First-principles data

NiRuMo2 in P4/mmm, No. 123; DFT-PBEsol; lowest optical phonon at the zone centre (negative if imaginary) 140.8 cm⁻¹; mean linear thermal expansion coefficient at 300 K 7.160 10⁻⁶/K; mean Grüneisen parameter at 300 K 2.104; heat capacity at constant pressure at 300 K 96.48 J/(mol K); entropy at 298.15 K 120.40 J/(mol K)
Sc2InAlN4 in Cmmm; DFT-r2SCAN; lowest optical phonon at the zone centre (negative if imaginary) 140.2 cm⁻¹; mean linear thermal expansion coefficient at 300 K 9.196 10⁻⁶/K; mean Grüneisen parameter at 300 K 2.032; heat capacity at constant pressure at 300 K 155.84 J/(mol K); entropy at 298.15 K 137.20 J/(mol K)
IrBiS in P213; DFT-PBEsol; lowest optical phonon at the zone centre (negative if imaginary) 80.50 cm⁻¹; mean linear thermal expansion coefficient at 300 K 7.031 10⁻⁶/K; mean Grüneisen parameter at 300 K 1.561; heat capacity at constant pressure at 300 K 69.66 J/(mol K); entropy at 298.15 K 95.58 J/(mol K)
ordered Ga0.5Al0.5N in R3m, No. 160; DFT-PBEsol; lowest optical phonon at the zone centre (negative if imaginary) 111.9 cm⁻¹; mean linear thermal expansion coefficient at 300 K 3.539 10⁻⁶/K; thermal expansion coefficient across the c axis at 300 K 3.557 10⁻⁶/K; thermal expansion coefficient along the c axis at 300 K 3.501 10⁻⁶/K; mean Grüneisen parameter at 300 K 0.826; heat capacity at constant pressure at 300 K 33.12 J/(mol K)
SnSrBa in F-43m, No. 216; DFT-r2SCAN; lowest optical phonon at the zone centre (negative if imaginary) 94.71 cm⁻¹; mean linear thermal expansion coefficient at 300 K 14.27 10⁻⁶/K; mean Grüneisen parameter at 300 K 1.170; heat capacity at constant pressure at 300 K 74.94 J/(mol K); entropy at 298.15 K 150.15 J/(mol K)
monoclinic nickel diphosphide (NiP2); PET-OMAD-S (machine-learned potential); lowest optical phonon at the zone centre (negative if imaginary) 122.3 cm⁻¹; mean linear thermal expansion coefficient at 300 K 3.074 10⁻⁶/K; mean Grüneisen parameter at 300 K 0.385; heat capacity at constant pressure at 300 K 62.01 J/(mol K); entropy at 298.15 K 63.66 J/(mol K); vs measured: standard entropy 73.3 J/(mol K) (298 K); NiP2 (cubic pyrite type, Pa-3): heat capacity 66.96 J/(mol K) (ceramic, 303.64 K, calorimetry with 4He cooling)
Be2PN3 in Cmc2_1, No. 36; DFT-r2SCAN; lowest optical phonon at the zone centre (negative if imaginary) 333.1 cm⁻¹; mean linear thermal expansion coefficient at 300 K 3.755 10⁻⁶/K; mean Grüneisen parameter at 300 K 0.997; heat capacity at constant pressure at 300 K 73.68 J/(mol K); entropy at 298.15 K 38.712 J/(mol K); vs measured: linear thermal expansion coefficient 6.5 10⁻⁶/K (323 to 1173 K, high-temperature powder X-ray diffraction under Ar)
Zr4CN3 in Cmmm; PET-OMAD-S (machine-learned potential); lowest optical phonon at the zone centre (negative if imaginary) 157.2 cm⁻¹; mean linear thermal expansion coefficient at 300 K 6.218 10⁻⁶/K; mean Grüneisen parameter at 300 K 1.632; heat capacity at constant pressure at 300 K 156.16 J/(mol K); entropy at 298.15 K 145.52 J/(mol K)
In2Mg6N in Fm-3m, No. 225; DFT-PBEsol; lowest optical phonon at the zone centre (negative if imaginary) 87.03 cm⁻¹; mean linear thermal expansion coefficient at 300 K 19.26 10⁻⁶/K; mean Grüneisen parameter at 300 K 1.539; heat capacity at constant pressure at 300 K 212.85 J/(mol K); entropy at 298.15 K 274.32 J/(mol K)
Al2CuSe4 in I-42m, No. 121; DFT-PBEsol; lowest optical phonon at the zone centre (negative if imaginary) 78.00 cm⁻¹; mean linear thermal expansion coefficient at 300 K 8.797 10⁻⁶/K; mean Grüneisen parameter at 300 K 0.651; heat capacity at constant pressure at 300 K 163.87 J/(mol K); entropy at 298.15 K 241.85 J/(mol K)
Mo3Al5 in Cmmm; PET-OMAD-S (machine-learned potential); lowest optical phonon at the zone centre (negative if imaginary) 145.6 cm⁻¹; mean linear thermal expansion coefficient at 300 K 10.31 10⁻⁶/K; mean Grüneisen parameter at 300 K 1.999; heat capacity at constant pressure at 300 K 179.84 J/(mol K); entropy at 298.15 K 198.00 J/(mol K)
ordered Ge0.125Si0.875 in Amm2, No. 38; DFT-PBEsol; lowest optical phonon at the zone centre (negative if imaginary) 86.71 cm⁻¹; mean linear thermal expansion coefficient at 300 K 2.660 10⁻⁶/K; mean Grüneisen parameter at 300 K 0.436; heat capacity at constant pressure at 300 K 20.39 J/(mol K); entropy at 298.15 K 21.14 J/(mol K)